DFT results

Task: estimate the BLYP result for Lu2ZrN3 [P-3m1].
Answer: ΔE_f -1.78 eV atom⁻¹

Task: estimate the r2SCAN+rVV10 result for Rb4Pa3US12 [Im-3m].
Answer: ⟨V_Bader⟩(Rb) 28.2 Å³, ⟨V_Bader⟩(Pa) 18.5 Å³, ⟨V_Bader⟩(U) 18.3 Å³ and ⟨V_Bader⟩(S) 32.0 Å³

Task: estimate the r²SCAN result for a-Co–Nb–P (74 at.% Co, 8 at.% Nb and 18 at.% P) (remark: a learned potential made the glass; this method failed its lab check).
Answer: κ_L(300 K) 0.84 W/m-K

Q: What does r2SCAN+rVV10 give for CaMg26O27 [Fm-3m]?
A: The volume is 9.4 Å³/atom.

When Cd2Cu2Ba2S5 (C2/m) is measured, the band gap is 2.21 eV (UV-vis diffuse reflectance).
Task: estimate the HSE result for Cd2Cu2Ba2S5 [C2/m, monoclinic].
Answer: computed smallest valence-to-conduction band gap at the same k-point 2.157 eV, Hill shear modulus 22.23 GPa, modulus of elasticity (Hill average) 57.52 GPa, isotropic Poisson ratio (VRH) 0.293, longitudinal sound speed in the polycrystalline material 3.870 km s⁻¹ and S-wave velocity of the polycrystalline material 2.092 km s⁻¹

Q: What does HSE give for Fe2K3Cl8 [P-1, triclinic]?
A: The computed band gap is 0.07 eV.

Q: What does r2SCAN+rVV10 give for La4AsSe3 [Pm-3m]?
A: The ħω_p (intraband, unscreened) is 4.64 eV, the first (lowest) plasmon energy is 1.76 eV, the width of the transparency window above the plasmon is 0.00 eV, the solar-weighted absorptance of an optically thick sample is 52 %, the luminous transmittance of a 10 nm thick film is 68 % and the interband ε_2 averaged over 800–2500 nm is 2.0.

Task: estimate the r²SCAN result for the (111) surface of L12 TiIr3 [Pm-3m] (6.6 Å film).
Answer: vacuum work function 5.11 eV

Task: estimate the r2SCAN+rVV10 result for Sn(NH3)2F4 [P21/c].
Answer: single-crystal elastic constant C44 15.8 GPa, single-crystal elastic constant C55 15.7 GPa, single-crystal elastic constant C66 6.1 GPa, single-crystal elastic constant C15 -13.0 GPa, single-crystal elastic constant C25 -3.2 GPa and single-crystal elastic constant C35 -8.0 GPa

Q: What does HSE06+SOC give for holes in Bi3O4Cl [C2/c, monoclinic]?
A: The maximum power factor per unit relaxation time (PF/τ) at 300 K is 9.5 ×10¹⁰ W/(m K² s), the maximum power factor per unit relaxation time (PF/τ) at 600 K is 14 ×10¹⁰ W/(m K² s) and the maximum power factor per unit relaxation time (PF/τ) at 900 K is 16 ×10¹⁰ W/(m K² s).

Q: What does r2SCAN+rVV10 give for melt-quenched amorphous BaO-Bi2O3-SiO2 (42.3 mol% Bi2O3 and 10.6 mol% BaO, balance SiO2) (remark: a learned potential made the glass; this method failed its lab check; its conductivities tend to be low)?
A: The Allen–Feldman thermal conductivity κ_AF at T = 100 K is 0.267 W/m-K, the Allen–Feldman thermal conductivity κ_AF at T = 150 K is 0.339 W/m-K, the Allen–Feldman thermal conductivity κ_AF at T = 200 K is 0.388 W/m-K, the Allen–Feldman thermal conductivity κ_AF at T = 250 K is 0.422 W/m-K, the Allen–Feldman thermal conductivity κ_AF at T = 400 K is 0.479 W/m-K and the Allen–Feldman thermal conductivity κ_AF at T = 500 K is 0.498 W/m-K.

Task: estimate the r²SCAN result for corundum-type Mg4Ta2O9 [P-3c1] (at 300 K).
Answer: lattice thermal conductivity along the a axis 7.6 W/m-K, lattice thermal conductivity along [010] 7.6 W/m-K and κ_L,c 8.5 W/m-K